First-principles data

| crystal | space group | system | measured | method | remark | result |
|---|---|---|---|---|---|---|
| magnesium tin nitride | P3m1 | - | MgSnN2 (alloy, Fm-3m): band gap = 2.3 eV | DFT-PBEsol | - | calculated band gap 0.0 eV |
| Ag3TiF8 | C222 | - | - | DFT-HSE06 | - | calculated band gap 0.0 eV |
| Er2LuC2 | P-3m1 | - | - | DFT-r2SCAN | - | density 8.98 g/cm³; energy above competing phases -5 meV/atom |
| Ca2BiTaO6 | C2/m | - | - | DFT-PBEsol | without LO-TO splitting | highest zone-center phonon 749 cm-1 |
| Ca2Zn2As3 | C2/m | at 300 kelvin | - | DFT-r2SCAN | - | frequency below which heat is carried in 100 nm grains (50%) 59 cm-1; frequency below which heat is carried in 100 nm grains (90%) 142 cm-1 |
| Ag3Sc3TiS8 | R-3m | - | - | r2SCAN+SOC | The undoped crystal's own electrons and holes change the coefficient by 10 μV/K or more up to 10¹⁹ per cm³ at 900 K, and the second set's often at heavier doping and lower temperature too. Those values hang on the gap, and on giving electrons and holes the same relaxation time. r2SCAN usually makes a gap too narrow. HSE06 gives these bands a gap of 1.61 eV | undoped conductivity over relaxation time (600 K) 0.0036 ×10¹⁸ per Ω m s; undoped conductivity over relaxation time (900 K) 0.12 ×10¹⁸ per Ω m s |
| La6CSe3S2 | C2/m | - | - | r2SCAN+rVV10 | - | mean interband ε2 from 800 to 2500 nm 14 |
| HfZrO4 | Pc | Sc on Hf's site next to Sc on Hf's site, an ordered alloy | - | DFT-HSE06 | shallow levels aren't counted | lowest stable charge -2 e |